Q: What does HSE06 with spin-orbit coupling give for cubic Tl3SbS4 [I-43m, No. 217]?
A: The calculated bandgap is 1.50 eV.

When HgSe (F-43m) is measured, the volume is 27.98 Å³/atom (diffraction).
Q: What does DFT-PBE give for cubic HgSe (mercury selenide) [Pa-3, No. 205]?
A: The cell volume per atom is 27.8 Å³ per atom.

Q: What does DFT (r2SCAN) give for monoclinic Mo2O6·H2O [Cc, No. 9]?
A: The cell volume per atom is 12.4 Å³ per atom.

As measured, YVO4 (I41/amd) has a band gap of 3.8 eV (zircon, single crystal, optical absorption and reflectance).
Q: What does hybrid DFT (HSE06) give for zircon-type YVO4?
A: The calculated smallest direct gap is 4.49 eV.

Q: What does r2SCAN+U give for monoclinic KNa2FeF6 (potassium sodium iron fluoride) [C2/m, No. 12]?
A: The maximum local magnetic moment is 4.02 μB, the saturation magnetisation μ_0M_s is 0.00 T and the FM stabilisation energy against the most favourable competing order is -13 meV per magnetic atom.

Task: estimate the DFT (r2SCAN) result for tetragonal InGa2P3 (indium gallium phosphide) [I-4m2, No. 119].
Answer: me* 0.15 m_e

Q: What does DFT (r2SCAN) give for Hf3HgB4 [R-3m]?
A: The D_calc is 12.72 g/cm3, the energy relative to competing phases is -5 meV atom⁻¹, the cohesive energy is 6.38 eV atom⁻¹ and the density of states at the Fermi level is 0.29 per eV per atom.

Q: What does an independent-particle absorption spectrum (r2SCAN+rVV10, shifted to HSE06's gap) give for Ga4SeS3 [P3m1]?
A: The birefringence value (Δn) at λ = 589 nm is 0.046, the refractive index n (λ = 589 nm) is 2.70 and the calculated absorption onset offset E_onset − Eg is 0.25 eV.